Simulation summary

CaRh2Al (P4/mmm); r²SCAN; calculated energy gap: 0.0 eV
Mg3Cu2Ag3 (P-62m); SevenNet-0 (machine-learned potential); lowest q = 0 optical phonon frequency ν_opt (minus sign if imaginary): 52.73 cm^-1
MoRu on amorphous Al2O3; r²SCAN (remark: a learned potential made the glass); workfunction of the detached gate metal: 4.222 eV; unrelaxed work of separation: 1.934 J/m2
Ti2NbSi (P42/n), (101) surface; GGA-PBEsol; work function: 4.0 eV
Y2MgCu (Cmcm); r²SCAN; imaginary part of the interband dielectric function at 3 eV: 9.7; imaginary part of the interband dielectric function at 5 eV: 5.4
Ti2Ni5Rh (Pbam); r²SCAN; average QTAIM charge of Ti: 1.48 e; average QTAIM charge of Ni: -0.42 e; average QTAIM charge of Rh: -0.84 e
Ag3SbO4 (R3c); MACE-MPA-0 (machine-learned potential) (remark: doubtful); lowest q = 0 optical phonon frequency ν_opt (minus sign if imaginary): 17.25 cm^-1
Y6As2TeS3 (C2/m); r²SCAN; plasma frequency: 3.20 eV; vF,rms: 5.37 ×10⁵ m/s; product of electrical resistivity ρ and carrier mean free path λ: 27.4 ×10⁻¹⁶ Ω m²; lowest plasma frequency ωp: 2.78 eV; highest plasma frequency ωp in any direction: 3.56 eV; resistivity–mean free path product along the best axis: 23.0 ×10⁻¹⁶ Ω m²
KNa2YSi6O15 (Imma), hydrogen in an interstitial position; HSE; (+1/−1) transition level above the valence band: 4.63 eV; (+1/−1) transition level below the conduction band: 2.08 eV
RbTaTeO6 (P-31c); r²SCAN; me*: 0.77 m₀
CaAg2In5 (Immm); r²SCAN; electric field gradient (EFG) Vzz at calcium nuclei: 1.63 ×10²¹ V/m²; calcium electric field gradient (EFG) asymmetry parameter: 0.07; Ca quadrupolar coupling constant CQ (absolute value): 1.60 MHz; maximum calcium nuclear quadrupole resonance (NQR) frequency: 0.343 MHz; electric field gradient (EFG) Vzz at silver nuclei: -3.25 ×10²¹ V/m²; silver electric field gradient (EFG) asymmetry parameter: 0.84
Ru4Be3Si(113) surface (P4/mmm); r²SCAN; specific surface energy: 2.6 J/m2
KBaUS4 (I4mm); r2SCAN+rVV10; magnitude of the U spin magnetic moment with spin-orbit coupling: 1.05 Bohr magnetons
EuCo2(AsO4)2 (R-3); r2SCAN+U; total magnetic moment per atom: 0.1 μ_B/atom
La3Cu (Pnma); r²SCAN; mean atomic volume: 31 Å^3/atom
La2NiScO6 (P21/c); r2SCAN+U; mh* (11° from a): 4.2 m₀; effective mass of holes in the b direction: 4.5 m₀; hole mass 11° off the ab-plane normal: 6.7 m₀
Y6PdSb2 (P-62m); r2SCAN+rVV10; shear modulus: 37.9 GPa; Young's modulus: 95.6 GPa; lateral contraction ratio ν: 0.26; volumetric mass density: 5.95 g cm⁻³; K: 66.8 GPa; universal anisotropy index A^U: 0.19
Ba4N2BrI (R-3m); GGA-PBEsol; me*: 0.54 m₀
Ba3SrCa2W2O12 (P1), at 300 K; r²SCAN; a-axis lattice thermal conductivity: 1.1 W/m·K; κ_lat (b axis): 1.1 W/m·K; phonon thermal conductivity parallel to c: 1.1 W/m·K
YAuAl3 (Pnma); r²SCAN; imaginary part of the interband dielectric function at 3 eV: 21; imaginary part of the interband dielectric function at 5 eV: 6.6
RbBrF6 (R-3m), electrons; HSE06 + spin-orbit coupling (remark: The electrons are so heavy that they may hop rather than move in bands, which the calculation assumes); 600 K Seebeck coefficient when doped to 1e+18 carriers per cubic centimeter: -815 μV/K; 600 K Seebeck coefficient when doped to 1e+19 carriers per cubic centimeter: -616 μV/K; 600 K Seebeck coefficient when doped to 1e+20 carriers per cubic centimeter: -418 μV/K; 600 K Seebeck coefficient when doped to 1e+21 carriers per cubic centimeter: -217 μV/K
Hf2PtP (P21/m); r²SCAN; Hf 5d PDOS at EF (states/eV/Hf atom): 0.47; Pt 5d PDOS at EF (states/eV/Pt atom): 0.13; P 3p PDOS at EF (states/eV/P atom): 0.072
YCo2Al3 (P6/mmm); r²SCAN (remark: metallic, and in good metals electrons carry most of the heat); Pugh's ductility index (B/G): 1.56; longitudinal wave velocity: 6.52 km/s; shear sound velocity: 3.83 km/s; vm: 4.25 km/s; Debye temp.: 505 K; minimum phonon thermal conductivity: 1.3 W/m·K
PbB4O7 (Pmn21); HSEsol; mean atomic volume: 8 Å^3/atom; vs observed: volume = 8.58 Å³/atom (293 K, diffraction)